Calculated properties

K2PuTe4Ti [P2/m, #10] | r2SCAN+rVV10 | ΔE_f: -1.22 eV atom⁻¹
Mo5O8Sr [P21/c, #14] | r²SCAN | ΔE_f: -2.17 eV atom⁻¹
2H-SnS2 [P-3m1] | HSE | ΔE_f: -0.44 eV atom⁻¹ [experiment: formation enthalpy -153.6 kJ/mol (hexagonal, 298.15 K)]
AlO4Ta [Pnc2, #30] | r²SCAN | ΔE_f: -3.17 eV atom⁻¹
BaCoIr2 [R3m, #160] | vdW-DF-C09 (remark: doubtful: it includes the strain energy of another functional's geometry) | ΔE_f: 0.06 eV atom⁻¹
trirutile CuO6Ta2 | r²SCAN | ΔE_f: -2.56 eV atom⁻¹
AuInSe2 [I-42d] | r²SCAN | ΔE_f: -0.38 eV atom⁻¹
BH4K [P42/nmc, #137] | r²SCAN | ΔE_f: -0.45 eV atom⁻¹ [experiment: BH4K (Fm-3m): formation enthalpy -227.4 kJ/mol (298 K)]
AuZnGa4 [P222] | r²SCAN | ΔE_f: 0.02 eV atom⁻¹
AuBiMg [F-43m, #216] | r2SCAN+rVV10 | ΔE_f: -0.33 eV atom⁻¹
Cu7Ni5 [Cmmm, #65] | r²SCAN | ΔE_f: 0.04 eV atom⁻¹
TiNbRuAl5 [P4/mmm] | r2SCAN+rVV10 | ΔE_f: -0.38 eV atom⁻¹
B20 GeRu [P213, #198] | rev-vdW-DF2 | ΔE_f: -0.24 eV atom⁻¹
HfMo2 [I4/mmm, #139] | r²SCAN | ΔE_f: -0.12 eV atom⁻¹ [experiment: HfMo2 (Fd-3m): formation enthalpy -19.2 kJ/mol (powder, high-temperature direct synthesis calorimetry)]
Ba4S2SeTe [Pmmm, #47] | rev-vdW-DF2 | ΔE_f: -2.10 eV atom⁻¹
BeI2 [I41/acd, #142] | OFR2 | ΔE_f: -0.61 eV atom⁻¹ [experiment: BeI2 (phase not stated): formation enthalpy -192.5 kJ/mol (298.15 K)]
BaCl6MgRb2 [P21/c, #14] | r2SCAN+rVV10 | ΔE_f: -2.47 eV atom⁻¹
KRbZnSnTe4 [I222] | GGA-PBEsol | ΔE_f: -0.60 eV atom⁻¹
Ac5O12Os2 [C2/m, #12] | r²SCAN | ΔE_f: -2.82 eV atom⁻¹
AgF6K2Rb3 [C2/m, #12] | r²SCAN | ΔE_f: -2.58 eV atom⁻¹
HfTa3Rh4 [Cm] | optB88-vdW (remark: doubtful: it includes the strain energy of another functional's geometry) | ΔE_f: -0.53 eV atom⁻¹
MgMn2Rh3 [P4/mmm, #123] | r²SCAN | ΔE_f: -0.45 eV atom⁻¹
As2C3Sc8 [C2/m, #12] | r²SCAN | ΔE_f: -0.81 eV atom⁻¹
KNp2Se6 [Immm, #71] | SevenNet-l3i5 (machine-learned potential) | ΔE_f: -1.02 eV atom⁻¹
B2FeLiO5 [P-1, #2] | r2SCAN+U | ΔE_f: -2.34 eV atom⁻¹
Sn12PoS23 [P1] | HSE06+D3 | ΔE_f: -0.42 eV atom⁻¹
MnNbTe5 [Cmcm, #63] | r2SCAN+rVV10 | ΔE_f: -0.41 eV atom⁻¹
Ti4Co5Cu [P4/mmm] | r²SCAN | ΔE_f: -0.30 eV atom⁻¹
CuNiPdSn [Pmmm, #47] | DFT-LDA | ΔE_f: -0.21 eV atom⁻¹
AgAl3Ba2In4 [P-4m2, #115] | BEEF-vdW | ΔE_f: -0.26 eV atom⁻¹
Cl8Na2Ni3 [R-3m, #166] | r2SCAN+U | ΔE_f: -1.34 eV atom⁻¹
CCs2F2O3Pb2Te [P-6m2, #187] | r²SCAN | ΔE_f: -1.81 eV atom⁻¹